Computed values

* hexagonal ErAgSi (space group P-62m): DFT (r2SCAN) mean atomic volume 19.4 Å³ per atom
* Ba12InGa5 (space group C2/m): DFT (r2SCAN) mean atomic volume 44.2 Å³ per atom
* cubic MnIrCoSn (space group F-43m), +1% uniaxial strain along [110]: CHGNet 0.3.0 (machine-learned potential) mean atomic volume 14.7 Å³ per atom
* rhombohedral CoAg2Al2 (space group R3m): DFT (r2SCAN) mean atomic volume 15.2 Å³ per atom
* tetragonal ThOS (thorium oxysulfide) (space group P4/nmm): hybrid DFT (HSE06) mean atomic volume 17.6 Å³ per atom; vs measured: volume 17.66 Å³/atom (diffraction)
* monoclinic Ba3CuNb2O9 (barium copper niobate) (space group C2/m): DFT (r2SCAN) mean atomic volume 13.7 Å³ per atom
* GdFeO3-type SRO: DFT (r2SCAN) mean atomic volume 12.5 Å³ per atom; vs measured: volume 12.08 Å³/atom (diffraction)
* hcp Ag (space group P63/mmc), -2% biaxial strain in the (11-20) plane: GFN1-xTB (tight binding) mean atomic volume 18.7 Å³ per atom; vs measured: unstrained Ag (P63/mmc): volume 17.81 Å³/atom (diffraction)
* orthorhombic Nb4PdIn (space group Cmmm): DFT (r2SCAN) mean atomic volume 17.9 Å³ per atom
* Mn2Fe2Co3 (space group R3m): SevenNet-0 (machine-learned potential) mean atomic volume 11.0 Å³ per atom
* La5CoAu2 (space group Pbam): DFT (r2SCAN) mean atomic volume 29.1 Å³ per atom
* In2SbGaAlAs5 (space group Cm), +1.5% uniaxial strain along [001]: DFT (PBEsol) mean atomic volume 26.5 Å³ per atom
* Tl2CrUSe4 (space group P2/m): r2SCAN+rVV10 mean atomic volume 26.7 Å³ per atom
* orthorhombic In3Ga3NAs5 (space group Pmm2): HISS+SOC mean atomic volume 22.7 Å³ per atom
* cubic Bi12HfO20 (space group I23): r2SCANh mean atomic volume 16.3 Å³ per atom
* stannite-type silver zinc tin sulfide: mBEEF mean atomic volume 23.4 Å³ per atom
* trigonal Pd4Pt2AsTe11 (space group P-3m1): DFT (r2SCAN) mean atomic volume 24.7 Å³ per atom
* monoclinic Ga2SiGeTe2 (space group Cm): r2SCAN+rVV10 mean atomic volume 27.1 Å³ per atom
* monoclinic AuP3O8 (space group C2/m): DFT (PBEsol) mean atomic volume 13.0 Å³ per atom
* rhombohedral SrNiMnZn (space group R3m): DFT (PBEsol) mean atomic volume 20.3 Å³ per atom
* C16H16N2 (space group Cc): r2SCAN+rVV10 mean atomic volume 8.8 Å³ per atom
* tetragonal ZnBeTe2 (space group P-4m2): r2SCAN+rVV10 mean atomic volume 25.2 Å³ per atom
* monoclinic NaAgNi2V2O8 (space group P21/m): r2SCAN+rVV10 mean atomic volume 11.3 Å³ per atom
* CdMg2ZnS4 (space group P3m1), P3m1 order with 10% unlike pairs: DFT (r2SCAN) mean atomic volume 22.5 Å³ per atom
* rhombohedral HfTiNi2Si2 (space group R3m): DFT (PBEsol) mean atomic volume 14.8 Å³ per atom
* monoclinic C3FBrTe3 (space group P21/c), at 4 GPa: HSE06+D3 mean atomic volume 20.5 Å³ per atom
* triclinic Zn3SnHg2S6 (space group P1), -1.2% uniaxial strain along [100]: hybrid DFT (HSE06) mean atomic volume 23.7 Å³ per atom
* trigonal Hf3C2N (space group P-3m1): PET-OMat-S (machine-learned potential) mean atomic volume 12.3 Å³ per atom
* cubic Pb2AlTaO6 (space group Fm-3m), at 1.5 GPa: DFT (r2SCAN) mean atomic volume 12.0 Å³ per atom
* tetragonal Mg4PdPtAg2 (space group P4/mmm): r2SCAN+rVV10 mean atomic volume 16.5 Å³ per atom
* triclinic C6H15Cu6NS5 (space group P-1): r2SCAN+rVV10 mean atomic volume 11.4 Å³ per atom; vs measured: volume 12.21 Å³/atom (293 K, diffraction)
* tetragonal ZrTiPd2 (space group P4/mmm), -0.5% biaxial strain in the (001) plane: SevenNet-0 (machine-learned potential) mean atomic volume 17.6 Å³ per atom